Calculated properties

1. tetragonal BaPt₂Ge₂ (space group I4/mmm): r2SCAN enthalpy of formation -0.8 eV/atom
2. monoclinic PbGeBr₂Cl₂ (space group P2₁/m): r2SCAN ε_inf 5.25
3. rhombohedral TiV₂B₆ (space group R-3m): PBEsol calculated energy gap 0.0 eV
4. tetragonal SrAg₂I₄ (space group I422): r2SCAN ε_inf 4.69
5. NiZn3 (space group P4/mmm), on the lattice of NiCu3: LDA (remark: doubtful) mean Fermi speed 6.755 10⁵ m/s
6. cubic PtCu₃ (space group Pm-3m), at 6 GPa: PBE (remark: doubtful) N(E) within ~0.2 eV of EF 0.466 states/eV per atom, mean Fermi speed 5.152 10⁵ m/s
7. ordered AlSe₀.₅S₀.₅, freestanding sheet, two layers, parallel, Se over Al: PBE+D3(BJ) calculated smallest direct gap 2.547 eV
8. cubic RaAc₃ (space group Pm-3m): PBEsol with the coupling to phonons electronic specific heat coefficient γ 40.70 mJ/(mol K²)
9. cubic HfB₁₂ (space group Fm-3m): r2SCAN volumetric mass density 5.11 g/cm³, ΔE vs. competing phases 52 meV atom⁻¹, cohesive energy per atom 6.40 eV/atom, density of states at the Fermi level 0.10 per eV per atom
10. orthorhombic Cs₂BiAlO₄ (space group Pmn2₁): r2SCAN calculated energy gap 3.2 eV
11. monoclinic PmTaO₄ (space group P2₁/c): HSE06 (remark: 4f levels left out) calculated energy gap 5.2 eV
12. orthorhombic CrSeCl (space group Pmmn): PBE calculated minimum vertical gap between the valence and conduction bands 0.25 eV
13. tetragonal ordered Cs₀.₅K₀.₅HF₂ (space group I422): LDA harmonic average of the effective mass of holes over crystal directions 2.859 mₑ
14. (110)-oriented tetragonal TaW₂Mo₂ surface (space group I4/mmm), 9.0 Å film: PBE average nearest-neighbor distance 2.673 Å, height difference between the highest and lowest nuclei in the film 6.793 Å, shortest interatomic distance 2.649 Å
15. orthorhombic WReF₈ (space group Cmmm): r²SCAN+U cell volume per atom 13 Å^3/atom
16. FeCl2 (space group Pnnm): a study of an altermagnet's splitting in HSE06 (with r²SCAN+U's k-mesh correction) (remark: from a coarse k-mesh) average altermagnetic splitting ⟨ΔE⟩ from HSE06 0.039 eV
17. orthorhombic MgZnTcO₄ (space group Imm2): r2SCAN magnetic moment per atom 0.0 μ_B/atom
18. tetragonal CaIrIn₅ (space group P4/mmm): PBE volumetric mass density 7.93 g/cm³, ΔE vs. competing phases -10 meV atom⁻¹, cohesive energy per atom 3.27 eV/atom, density of states at the Fermi level 0.34 per eV per atom
19. Nb4Si2CN (space group P-3m1): PBEsol enthalpy of formation -0.7 eV/atom
20. orthorhombic ordered Cs₁.₅Na₀.₅PdH₂ (space group Cmcm): r2SCAN volumetric mass density 4.41 g/cm³, ΔE vs. competing phases 29 meV atom⁻¹, cohesive energy per atom 2.35 eV/atom
21. hexagonal ordered Ta₀.₅Nb₀.₅P (space group P-6m2): r2SCAN (remark: doubtful) ρab (phonon-limited, 300 K) 30.91 μΩ·cm, c-axis electron-phonon resistivity at 300 K 13.90 μΩ·cm, λ 0.085, electronic mean free path at T = 300 K 23.05 nm
22. hexagonal Ba₄Zn₃Ga₅ (space group P-6m2): r2SCAN cell volume per atom 29 Å^3/atom
23. trigonal LiMnCrF₆ (space group P312): r2SCAN volumetric mass density 3.80 g/cm³, ΔE vs. competing phases -22 meV atom⁻¹, cohesive energy per atom 4.59 eV/atom; vs observed: LiMnCrF6 (trigonal, P321): density = 3.698 g/cm³ (X-ray density)
24. Cu3GaSe4 (space group P-4m2): PBEsol enthalpy of formation -0.3 eV/atom
25. Zr2AlC MAX phase (space group P63/mmc): r²SCAN+rVV10 enthalpy of formation -0.8 eV/atom
26. LiF: PET-OMAD-S (machine-learned potential) bulk modulus K 86 GPa; vs observed: bulk modulus = 69.58 GPa (rock salt, 295 K, adiabatic, Hill average from single-crystal constants, ultrasonic pulse)
27. stishovite (SiO2) (space group P42/mnm), +2% uniaxial strain along [110], other dimensions held: GW (G₀W₀@PBE) calculated smallest direct gap 7.914 eV; vs observed: unstrained SiO2 (P42/mnm): optical gap = 8.75 eV (single crystal, 290 K, optical absorption threshold)
28. rhombohedral CaI₂ (space group R-3m): r²SCAN+rVV10 volumetric mass density 4.02 g/cm³, ΔE vs. competing phases -702 meV atom⁻¹, cohesive energy per atom 3.55 eV/atom; vs observed: CaI2 (P-3m1): density = 3.96 g/cm³ (288 to 298 K), cohesive energy = 221.3 kcal/mol
29. tetragonal K₃PdH₃ (space group P4/mmm): r²SCAN+rVV10 calculated minimum vertical gap between the valence and conduction bands 1.41 eV
30. trigonal Zr(SO₄)₂ (space group P-3m1): r²SCAN+D4 cell volume per atom 13 Å^3/atom; vs observed: Zr(SO4)2 (Pnma): volume = 11.60 Å³/atom (diffraction)
31. cubic ordered Cs₀.₇₅K₀.₂₅Br (space group Pm-3m): PBE GH 5.50 GPa, Young's modulus (Voigt–Reuss–Hill average) 14.15 GPa, frequency of the highest optical mode at Γ in the computed cell 79.94 cm⁻¹, mixing energy relative to KBr and CsBr in the Fm-3m structure 21.69 meV atom⁻¹, VRH Poisson's ratio 0.285, longitudinal sound speed in the polycrystalline material 2.362 km s⁻¹
32. tetragonal Mg₃SiS₄Br₂ (space group I4₁/amd): r2SCAN volumetric mass density 3.09 g/cm³, ΔE vs. competing phases 106 meV atom⁻¹, cohesive energy per atom 3.77 eV/atom